hexagonal MoTiCAs [P6<sub>3</sub>mc]; PET-MAD-S 1.6 (machine-learned potential); lowest zone-centre optic mode frequency (negative when imaginary) 93.53 1/cm
tetragonal HfTiSb [I4mm]; MACE-MPA-0 (machine-learned potential); lowest zone-centre optic mode frequency (negative when imaginary) 118.3 1/cm
chalcopyrite GaAs<sub>0.5</sub>P<sub>0.5</sub>, holes in the valence band; HSE06 + spin-orbit coupling; S at carrier concentration 1e+18 cm⁻³ and T = 900 K 647 uV/K; S at carrier concentration 1e+19 cm⁻³ and T = 900 K 450 uV/K; S at carrier concentration 1e+20 cm⁻³ and T = 900 K 261 uV/K; S at carrier concentration 1e+21 cm⁻³ and T = 900 K 110 uV/K
cubic Sn<sub>2</sub>La<sub>6</sub>ON [Fm-3m]; r²SCAN+rVV10; density of electronic states at ε<sub>F</sub> 0.77 per eV per atom
monoclinic Zn<sub>2</sub>CdS<sub>3</sub> [Cc], In<sub>Cd</sub>, defect formation energy minimized over growth conditions; r²SCAN with HSE06 band edges (remark: further charges may be stable); E<sub>form</sub> (E<sub>F</sub> at midgap) -0.24 eV
cubic V<sub>4</sub>WSc [F-43m]; HSE06; lowest zone-centre optic mode frequency (negative when imaginary) -127.3 1/cm
rhombohedral MgO [R-3m]; r²SCAN; average volume per atom 9.4 Å³ per atom; vs measured: MgO (Fm-3m): volume 9.35 Å³/atom (300 K, diffraction)
Zn0.625Cd0.375Se/AlAs on Hg0.375Mg0.625S(110); HSE06 + spin-orbit coupling (remark: this method failed a lab check: barrier for electrons); conduction band offset (second layer relative to the first layer) 0.539 eV
trigonal UPaMgO<sub>6</sub> [P-31c]; r²SCAN; energy offset ΔE to the next same-spin valence band 0.00 eV; E<sub>VBM</sub> − E<sub>VBM</sub>(opposite spin) 1.53 eV
monoclinic Al<sub>11</sub>RuY [C2/m]; r²SCAN; C46 -9.9 GPa
orthorhombic GaLa<sub>4</sub>SbO [Cmcm]; r²SCAN+rVV10; magnitude of e²qQ/h at the Sb site 75.6 MHz; Sb NQR frequency ν<sub>NQR</sub> (highest line) 22.6 MHz; principal EFG component V<sub>zz</sub> at the O site 0.22 ×10²¹ V/m²; electric field gradient asymmetry η at the oxygen nucleus 0.30; magnitude of e²qQ/h at the O site 0.134 MHz; O NQR frequency ν<sub>NQR</sub> (highest line) 0.039 MHz
Pd3AgTe [P21/m]; r²SCAN; Re(ε) at 633 nm -3.6; imaginary part of the dielectric constant at a wavelength of 633 nm 21
F in an interfacial interstitial site of the Ge-on-Si(111) heterostructure, 1.95×10¹⁴ atoms/cm²; HSE06 (remark: another sort of site lies lower); dopant segregation energy (interface minus Si bulk) 0.11 eV; dopant segregation energy (interface minus Ge bulk) -0.04 eV; partition energy ΔE<sub>part</sub> (in Ge relative to in Si) 0.15 eV
monoclinic PdAg<sub>3</sub>F<sub>7</sub> [Cm]; r²SCAN; C11 71.3 GPa; C12 42.6 GPa; C13 45.5 GPa; C22 65.3 GPa; C23 44.8 GPa; C33 66.7 GPa
ScKF4 [P4/mmm], on the lattice of ScAgF4; HSE06+BSE; exciton binding energy (lowest direct state) 2.335 eV; lowest optically allowed excitonic transition energy 6.196 eV; index of refraction at 589 nm (excitons included) 1.594
tetragonal Pt<sub>8</sub>Sc [I4/mmm]; r²SCAN; Re(ε) at 633 nm -12; imaginary part of the dielectric constant at a wavelength of 633 nm 22